tetragonal Al1 Ir4 Si3 Sr2 (space group P4̄m2)
functional: DFT-r2SCAN
G: 64.3 GPa
Young's modulus E: 168 GPa
Poisson's ratio: 0.31
mass per unit volume: 9.85 g/cc
bulk modulus (K): 145 GPa
universal anisotropy factor AU: 0.18

ThTl3 (space group Pm-3m)
functional: DFT-r2SCAN
unscreened free-electron (Drude) plasma energy: 6.47 eV
lowest plasmon energy: 11.10 eV
−Re(ε)/Im(ε) at a wavelength of 633 nm: 0.87
percentage of solar radiation absorbed by an opaque slab: 29 %
daylight transmission at 10 nm thickness: 27 %
avg. Im ε_inter for λ from 800 to 2500 nm: 39

hexagonal N2 S1 Sc4 Sn1 (space group P6̄m2)
functional: DFT-r2SCAN
resistivity × MFP, worst axis: 174 ×10⁻¹⁶ Ω m²

orthorhombic Eu2 N8 Si5 (space group Pmn2₁)
functional: DFT-HSE06
computed smallest direct gap: 2.51 eV

orthorhombic Ag2 F5 Zn1 (space group Cmcm)
functional: DFT-r2SCAN
average QTAIM charge of Ag: 1.04 e
average QTAIM charge of Zn: 1.51 e
average QTAIM charge of F: -0.72 e

tetragonal La4 Ni3 Ru1 Si4 (space group P4̄m2)
functional: DFT-r2SCAN
volume: 20.5 Å³/atom

monoclinic MoO₂ (101̄)/hexagonal Si₃N₄ (101̄0)
functional: r2SCAN+rVV10
remark: this method failed a lab check: work of separation
work of separation per unit area: 1.81 J m-2

Laves phase U₂Fe₃Ge (space group P6₃/mmc)
functional: DFT-r2SCAN
Fe–Fe nearest-neighbor distance: 2.52 Å
first-neighbor distance r(Fe–Ge): 2.54 Å
U–U nearest-neighbor distance: 2.68 Å

trigonal Ba1 F6 Mg1 Sr1 (space group P3̄1c)
functional: DFT-r2SCAN
ab-plane effective electron mass: 0.57 m₀
c-axis electron effective mass: 0.53 m₀

tetragonal Ag1 F4 Lu1 (space group P4/mmm)
functional: DFT-r2SCAN
threshold energy for strong absorption (10 per micrometer): 6.386 eV
optical reflectance for 589 nm light: 5.727 %
589 nm refractive index: 1.629
k (589 nm): 0.000
193 nm refractive index: 1.894
k (193 nm): 0.158

Ta4CoNi (space group I422)
functional: DFT-r2SCAN
average QTAIM charge of Ta: 0.65 e
average QTAIM charge of Co: -1.27 e
average QTAIM charge of Ni: -1.32 e

W2NiAl3 (space group R-3m)
functional: PET-OMat-S (machine-learned potential)
volume: 14.0 Å³/atom

amorphous Zr-Si-Ti (31 at.% Si and 19 at.% Ti, balance Zr)
functional: DFT-r2SCAN
remark: a learned potential made the glass
Kubo–Greenwood electrical resistivity at room temperature: 207 uOhm cm

cubic ZrO₂ (110)/CuGaS₂ (110)
functional: r2SCAN+rVV10
work of separation per unit area: 1.52 J m-2
minimum atom–atom distance between film and substrate: 1.87 Å
interface dipole potential: -2.10 eV

wurtzite ZnO (space group P63mc), N on O's site next to N on O's site
functional: PBE0
remark: the host may rearrange around N_O–N_O(+3); the host may rearrange around N_O(+3)
association energy for (N_O-N_O)••• from N_O× + N_O••• (positive = bound): 3.75 eV

tetragonal F1 K5 La4 O16 Si4 (space group I4̄), at T = 300 K
functional: DFT-r2SCAN
median free path ℓ of the phonons that carry heat: 20 nm
median group speed of heat-conducting phonon modes: 2.8 km s⁻¹
median τ of heat-carrying phonons: 6.0 ps

orthorhombic La2 S5 Sn1 Zn1 (space group Cmc2₁)
functional: r2SCAN+SOC
remark: The undoped crystal's own electrons and holes change the coefficient by 10 μV/K or more up to 10¹⁹ per cm³ at 900 K, and the second set's often at heavier doping and lower temperature too. Those values hang on the gap, and on giving electrons and holes the same relaxation time. r2SCAN usually makes a gap too narrow. HSE06 gives these bands a gap of 1.09 eV
conductivity-to-relaxation-time ratio (undoped, a direction, 600 K): 0.0036 ×10¹⁸ per Ω m s
conductivity-to-relaxation-time ratio (undoped, a direction, 900 K): 0.084 ×10¹⁸ per Ω m s
ratio of b-axis electrical conductivity to relaxation time at 600 K without doping: 0.0019 ×10¹⁸ per Ω m s
ratio of b-axis electrical conductivity to relaxation time at 900 K without doping: 0.042 ×10¹⁸ per Ω m s
σc/τ (undoped, 600 K): 0.0031 ×10¹⁸ per Ω m s
σc/τ (undoped, 900 K): 0.070 ×10¹⁸ per Ω m s

orthorhombic Br3 Cl1 Cs1 Mg1 Rb1 (space group Imm2)
functional: DFT-PBEsol
average high-frequency dielectric constant: 2.975
n_avg (long-wavelength limit, mean over directions): 1.725

triclinic Ag1 Li1 O14 S4 (space group P1̄)
functional: DFT-r2SCAN
effective mass of electrons at an angle of 4° to [101]: 3.1 m₀
conduction-band effective mass 4° off the ac-plane normal: 47 m₀

crystalline TaTiN₂/ZrO₂ interface, interfacial oxygen 7 nm⁻²
functional: DFT-r2SCAN
remark: a learned potential made the glass
Φm of the separated electrode: 6.562 eV

Mg3BN3 (space group P63/m), at 600 K
functional: DFT-r2SCAN
upper cut-off frequency enclosing 50% of the integrated spectral thermal conductivity κ(ω): 109 cm-1
upper cut-off frequency enclosing 90% of the integrated spectral thermal conductivity κ(ω): 289 cm-1

monoclinic Br1 F1 Sn1 (space group P2₁)
functional: DFT-r2SCAN
magnetic moment: 0.00 μB per atom

Pb3O4 (space group Pbam)
functional: DFT-r2SCAN
static dielectric constant κ: 22.9
experimental value: Pb3O4 (P42/mbc): static permittivity = 20 (powder, 300 K, dielectric measurement)

tetragonal Al3 Ge3 Nb2 Ni4 (space group I4/mmm), pressure: 20 GPa
functional: MACE-MPA-0 (machine-learned potential)
frequency of the lowest Γ-point optical mode (negative values denote imaginary frequencies): 104.4 cm-1

amorphous Zr84Sc16 oxide
functional: DFT-r2SCAN
remark: a learned potential made the glass
static relative permittivity εr: 24.5

monoclinic Cd1 Cu2 Se3 Sn1 Te1 (space group Cm), fluorine replacing tellurium (F_Te)
functional: r2SCAN+rVV10 with HSE06 band edges
remark: further charges may be stable
(+1/−1) defect level above the top of the valence band: 0.48 eV
(+1/−1) defect level below the bottom of the conduction band: 0.11 eV

orthorhombic Ca1 Cu1 Ni1 (space group Imma)
functional: DFT-r2SCAN
magnitude of e²qQ/h at the Ni site: 12.8 MHz
highest-frequency Ni NQR line: 6.45 MHz
EFG tensor eigenvalue Vzz for Cu: -5.45 ×10²¹ V/m²
Cu-site field-gradient asymmetry parameter: 0.22
magnitude of e²qQ/h at the Cu site: 29.0 MHz
highest-frequency Cu NQR line: 14.6 MHz

tetragonal Cr1 Nb9 O7 (space group P4/mmm), double counting: following, bands: pbesol, kelvin: 600
functional: PBEsol+DMFT at 600 K
proportion of states on the magnetic ions at the poorer edge of the DMFT band gap, defined as 0 if the gap is absent or set by a broad band: 0.00 %

monoclinic In2 Se2 Te1 (space group C2/m)
functional: HSE06+SOC
undoped Seebeck coefficient at 600 K: -341 uV/K
undoped Seebeck coefficient at 900 K: -237 uV/K

monoclinic Ag1 B1 Ge2 O6 (space group C2/c), hole carriers
functional: r2SCAN+SOC
remark: The holes are so heavy that they may hop rather than move in bands, which the calculation assumes
maximum PF/τ at room temperature: 5.2 ×10¹⁰ W/(m K² s)
maximum PF/τ at 600 K: 4.7 ×10¹⁰ W/(m K² s)
maximum PF/τ at 900 K: 4.0 ×10¹⁰ W/(m K² s)

monoclinic Ca1 Hg1 O4 Pb1 (space group P2/m)
functional: DFT-r2SCAN
energy separation between the two highest valence bands: 0.11 eV

chalcopyrite copper aluminum disulfide, +1.5% (110) biaxial strain
functional: DFT-HSE06
computed direct band gap: 3.045 eV
E_strain: 3.904 meV/atom
mean in-plane normal stress in the tension-positive convention: 2.215 GPa
experimental value: unstrained CuAlS2 (I-42d): band gap = 3.5 eV (optical absorption and thermoreflectance)